{"formula": "orthorhombic GaPd₃Ba₂", "sg": "Pmm2, No. 25", "case": "on the lattice of Ba2Au3Ga", "xc": "MACE-MPA-0 (machine-learned potential)", "remark": "without LO-TO splitting", "highest-frequency Γ mode without LO–TO splitting [1/cm]": 150}
{"formula": "2H-niobium disulfide", "sg": "P6₃/mmc, No. 194", "case": "+3% uniaxial strain along [11-20], other dimensions held", "xc": "rVV10", "remark": "without LO-TO splitting", "highest-frequency Γ mode without LO–TO splitting [1/cm]": 369, "measured": "unstrained NbS2 (3-layer polytype, R3m): highest zone-centre phonon 450 cm⁻¹ (Raman spectroscopy)"}
{"formula": "monoclinic AlAgMgTe₃", "sg": "Cm, No. 8", "xc": "DFT (r2SCAN)", "remark": "without LO-TO splitting", "highest-frequency Γ mode without LO–TO splitting [1/cm]": 331}
{"formula": "Bi2SnF8", "sg": "C2/m", "xc": "DFT (r2SCAN)", "remark": "has imaginary modes; without LO-TO splitting", "highest-frequency Γ mode without LO–TO splitting [1/cm]": 422}
{"formula": "Sr2PaP3", "sg": "Immm", "xc": "r²SCAN+rVV10", "remark": "without LO-TO splitting", "highest-frequency Γ mode without LO–TO splitting [1/cm]": 276}
{"formula": "Na2TeF6", "sg": "P-31m", "xc": "hybrid DFT (HSE06)", "remark": "without LO-TO splitting", "highest-frequency Γ mode without LO–TO splitting [1/cm]": 527}
{"formula": "tetragonal MnCuTeO₆", "sg": "P4₂nm, No. 102", "xc": "r²SCAN+U", "remark": "without LO-TO splitting", "highest-frequency Γ mode without LO–TO splitting [1/cm]": 698}
{"formula": "Cd9Li", "sg": "Pmmm", "xc": "PET-MAD-S 1.6 (machine-learned potential)", "remark": "without LO-TO splitting", "highest-frequency Γ mode without LO–TO splitting [1/cm]": 287}
{"formula": "tetragonal VNbCu₆Se₈", "sg": "P4̄2m, No. 111", "xc": "DFT (r2SCAN)", "remark": "without LO-TO splitting", "highest-frequency Γ mode without LO–TO splitting [1/cm]": 352}
{"formula": "In3Al3P5Sb", "sg": "P3m1", "xc": "PET-MAD-S 1.6 (machine-learned potential)", "remark": "without LO-TO splitting", "highest-frequency Γ mode without LO–TO splitting [1/cm]": 447}
{"formula": "rhombohedral CrRbS₂", "sg": "R3m, No. 160", "case": "+1% biaxial strain in the (10-10) plane", "xc": "SevenNet-l3i5 (machine-learned potential)", "remark": "without LO-TO splitting", "highest-frequency Γ mode without LO–TO splitting [1/cm]": 290}
{"formula": "HoMoO4Br", "sg": "P-1", "xc": "DFT (r2SCAN)", "remark": "without LO-TO splitting", "highest-frequency Γ mode without LO–TO splitting [1/cm]": 965}
{"formula": "rhombohedral Ga₂InB₂Sb₅", "sg": "R3m, No. 160", "case": "at 1.5 GPa", "xc": "DFT (PBEsol)", "remark": "without LO-TO splitting", "highest-frequency Γ mode without LO–TO splitting [1/cm]": 550}
{"formula": "trigonal C₇H₃N₂NaO₆", "sg": "P3₁21, No. 152", "xc": "r²SCAN+rVV10", "remark": "without LO-TO splitting", "highest-frequency Γ mode without LO–TO splitting [1/cm]": 3246}
{"formula": "rhombohedral BiInKCs", "sg": "R3m, No. 160", "xc": "PET-OMAD-S (machine-learned potential)", "remark": "without LO-TO splitting", "highest-frequency Γ mode without LO–TO splitting [1/cm]": 144}
{"formula": "tetragonal ZrBaN₂", "sg": "P4/nmm, No. 129", "case": "at 16 GPa", "xc": "DFT (r2SCAN)", "remark": "without LO-TO splitting", "highest-frequency Γ mode without LO–TO splitting [1/cm]": 781}
{"formula": "tetragonal Ta₂TiGe₂", "sg": "P4/mbm, No. 127", "xc": "PET-OMAD-S (machine-learned potential)", "remark": "without LO-TO splitting", "highest-frequency Γ mode without LO–TO splitting [1/cm]": 320}
{"formula": "triclinic Au₂SbAsS₄", "sg": "P1, No. 1", "case": "-3% biaxial strain in the (010) plane", "xc": "DFT (r2SCAN)", "remark": "without LO-TO splitting", "highest-frequency Γ mode without LO–TO splitting [1/cm]": 412}
{"formula": "monoclinic BiAsF₈", "sg": "P2₁/m, No. 11", "xc": "r²SCAN+rVV10", "remark": "has imaginary modes; without LO-TO splitting", "highest-frequency Γ mode without LO–TO splitting [1/cm]": 754}
{"formula": "triclinic Ni₃Fe₄P₆O₂₄", "sg": "P1̄, No. 2", "xc": "r²SCAN+U", "remark": "without LO-TO splitting", "highest-frequency Γ mode without LO–TO splitting [1/cm]": 1206}
{"formula": "trigonal AgScTe₂", "sg": "P3̄m1, No. 164", "xc": "PET-OMAD-S (machine-learned potential)", "remark": "without LO-TO splitting", "highest-frequency Γ mode without LO–TO splitting [1/cm]": 229}
{"formula": "orthorhombic GaVHf", "sg": "Imma, No. 74", "xc": "PET-MAD-S 1.6 (machine-learned potential)", "remark": "without LO-TO splitting", "highest-frequency Γ mode without LO–TO splitting [1/cm]": 304}
{"formula": "cubic cesium silver bismuth bromide", "sg": "Fm3̄m, No. 225", "xc": "DFT (PBEsol)", "remark": "without LO-TO splitting", "highest-frequency Γ mode without LO–TO splitting [1/cm]": 175, "measured": "highest zone-centre phonon 177.3 cm⁻¹ (single crystal, multi-wavelength Raman spectroscopy)"}
{"formula": "orthorhombic CuHo₂SrO₅", "sg": "Pnma, No. 62", "xc": "DFT (r2SCAN)", "remark": "has imaginary modes; without LO-TO splitting", "highest-frequency Γ mode without LO–TO splitting [1/cm]": 646}